{"formula": "NiB", "sg": "Pnma, no. 62", "xc": "r2SCAN meta-GGA", "D(EF) [per eV per atom]": 0.36}
{"formula": "Li4Al3Ge3O12Cl sodalite", "case": "T = 300 K", "xc": "r2SCAN meta-GGA", "phonon frequency below which 50% of the heat is carried for a grain size of 100 nm [cm^-1]": 60, "phonon frequency below which 90% of the heat is carried for a grain size of 100 nm [cm^-1]": 146}
{"formula": "SrCaZn2Si2(11-20) slab", "sg": "P-3m1, no. 164", "case": "8.4 Å thick layer", "xc": "HSE06 hybrid DFT", "calculated minimum direct band gap [eV]": 0.944}
{"formula": "Ta2O5", "sg": "Pbam, no. 55", "case": "hole-type charge carriers", "xc": "HSE06 + SOC", "remark": "The holes are so heavy that they may hop rather than move in bands, which the calculation assumes", "Seebeck coefficient α for a doping density of 1e+18/cm³ at 300 K [μV/K]": 717, "Seebeck coefficient α for a doping density of 1e+19/cm³ at 300 K [μV/K]": 518, "Seebeck coefficient α for a doping density of 1e+20/cm³ at 300 K [μV/K]": 322, "Seebeck coefficient α for a doping density of 1e+21/cm³ at 300 K [μV/K]": 140}
{"formula": "Heusler Ru2TiSn", "sg": "Fm-3m, no. 225", "case": "missing titanium atom (VTi), under the most favorable growth conditions for the defect", "xc": "r2SCAN with HSE06 band edges", "remark": "further charges may be stable", "energy of formation for net charge -4 with the electron chemical potential at the VBM [eV]": 1.21}
{"formula": "tetragonal MoGe2", "xc": "r2SCAN meta-GGA", "relative volume increase due to zero-point motion [% of volume]": 0.41, "equilibrium volume at 300 K [Å^3/atom]": 15.19, "mass density at 300 K [g/cm^3]": 8.79, "static bulk modulus B0 [GPa]": 176, "bulk modulus at 0 K [GPa]": 173, "bulk modulus at 300 K [GPa]": 169, "experiment": "density = 8.91 g/cm³ (β, MoSi2 type, X-ray); MoGe2 (Pnma): volume = 15.65 Å³/atom (diffraction)"}
{"formula": "K2UNp2S6", "sg": "C2/m, no. 12", "xc": "r2SCAN+rVV10", "energy above the convex hull [meV per atom]": 41, "cohesion energy [eV atom⁻¹]": 5.17, "crystallographic density Dx [g/cm^3]": 5.09}
{"formula": "Ga2HfBr4Cl2", "sg": "C2/m", "xc": "r2SCAN+rVV10", "number of 4s electrons per gallium atom in filled states": 2.0, "mean energy of the filled gallium 4s states measured from the valence band edge [eV]": -2.65, "number of 4p electrons per gallium atom in filled states": 0.8, "number of 5d electrons per hafnium atom in filled states": 2.5, "number of 4p electrons per bromine atom in filled states": 5.3, "mean energy of the filled bromine 4p states measured from the valence band edge [eV]": -1.99}
{"formula": "Ta2NbC3", "sg": "Immm", "xc": "MACE-MPA-0 (machine-learned potential)", "softest optical mode frequency at q = 0 (negative if unstable) [cm^-1]": 102.4}
{"formula": "ZnIn2Se4", "sg": "R3m, no. 160", "xc": "HSE06 hybrid DFT", "calculated E_gap [eV]": 0.7, "experiment": "ZnIn2Se4 (I-4): band gap = 1.82 eV"}
{"formula": "Sb2OSeS", "sg": "C2/m, no. 12", "case": "hole-type charge carriers", "xc": "HSE06 + SOC", "Seebeck coefficient α for a doping density of 1e+18/cm³ at 300 K [μV/K]": 619, "Seebeck coefficient α for a doping density of 1e+19/cm³ at 300 K [μV/K]": 421, "Seebeck coefficient α for a doping density of 1e+20/cm³ at 300 K [μV/K]": 226, "Seebeck coefficient α for a doping density of 1e+21/cm³ at 300 K [μV/K]": 59}
{"formula": "KRh4Zn2As2", "sg": "P4/mmm, no. 123", "xc": "r2SCAN meta-GGA", "formation enthalpy [eV atom⁻¹]": -0.5}
{"formula": "YMgZr2Ir4", "sg": "R-3m, no. 166", "xc": "r2SCAN meta-GGA", "average interband contribution to Im(ε) in the 800–2500 nm range": 36}
{"formula": "TlAsTe2", "sg": "R3m, no. 160", "xc": "PET-OMAD-S (machine-learned potential)", "atomic volume [Å^3/atom]": 29}
{"formula": "Ca4In3Ga", "sg": "P4/mmm, no. 123", "xc": "r2SCAN meta-GGA", "plasma frequency ωp [eV]": 5.87, "rms band velocity at the Fermi level [×10⁵ m/s]": 9.23, "ρλ [×10⁻¹⁶ Ω m²]": 13.6, "ħω_p,min [eV]": 5.57, "largest principal plasma frequency [eV]": 6.02, "ρ × λ (best axis) [×10⁻¹⁶ Ω m²]": 12.9}
{"formula": "Y4GeO8", "sg": "Pnma, no. 62", "xc": "r2SCAN meta-GGA", "hole effective mass along c [m₀]": 0.68, "mh* (∥ b) [m₀]": 13}
{"formula": "β-Ga2O3", "case": "substitutional iridium impurity at the gallium site (IrGa)", "xc": "r2SCAN, against HSE06's band edges", "depth of the donor charge transition level from the CBM [eV]": 1.75, "energy separation between the deepest defect level and the nearest band edge [eV]": 1.75}
{"formula": "CuGaSnSe4", "sg": "I-4, no. 82", "case": "T = 600 K", "xc": "r2SCAN+rVV10", "cubic anharmonic force as a percentage of the harmonic force at classical thermal displacements": 28, "percent 4-phonon contribution to τ⁻¹ of heat-carrying phonons": 18, "coherence contribution to lattice thermal conductivity in percent": 4}
{"formula": "InAl7N8", "sg": "Cm, no. 8", "case": "substitutional magnesium impurity at the indium site (MgIn)", "xc": "r2SCAN with HSE06 band edges", "remark": "further charges may be stable", "ZPL energy for electron capture by the 0 charge state [eV]": 3.57, "Franck–Condon shift for electron capture at charge 0 [eV]": 0.58, "mean energy of the phonons coupled to electron capture by a center of charge 0 [meV]": 74, "lower bound on the Huang–Rhys factor S for electron capture in charge state 0": 7.8, "classical activation energy for non-radiative electron capture by a centre of charge 0 [eV]": 3.85, "vertical emission energy for radiative electron capture by the 0 state [eV]": 2.99}
{"formula": "CaTiN2O8", "sg": "C2/m, no. 12", "xc": "MACE-MPA-0 (machine-learned potential)", "remark": "without LO-TO splitting", "highest Γ-point phonon frequency [cm^-1]": 1056}
{"formula": "C34H28N6O2", "sg": "P-1, no. 2", "xc": "r2SCAN+rVV10", "energy above the convex hull [meV per atom]": 211, "cohesion energy [eV atom⁻¹]": 5.21, "crystallographic density Dx [g/cm^3]": 1.42}
{"formula": "Ba3V2Se8(01-15) slab", "sg": "R-3m, no. 166", "case": "top layer 3 Se, then Se", "xc": "r2SCAN+rVV10", "surface energy [J m⁻²]": 0.4}
{"formula": "Ti2Ir9Ni", "sg": "P4/mmm", "case": "neutral Ir vacancy (site 3 of 4), 48-atom cell, from the pure elements", "xc": "DFT (PBEsol)", "defect formation energy [eV]": 2.8}
{"formula": "Na3CrPu3S8", "sg": "R-3m, no. 166", "xc": "r2SCAN meta-GGA", "formation enthalpy [eV atom⁻¹]": -1.7}